Calculated properties

Within PBEsol+DMFT, iron(II) sulfide (FeS) (#187) (remark: not the ground state) is found to have a Sommerfeld coefficient of 45.68 mJ/(mol K²). In the lab, FeS (P4/nmm) shows a Sommerfeld coefficient of 3.8 mJ/(mol K²) (from 0.4 to 15 K, from the heat capacity, on crystals).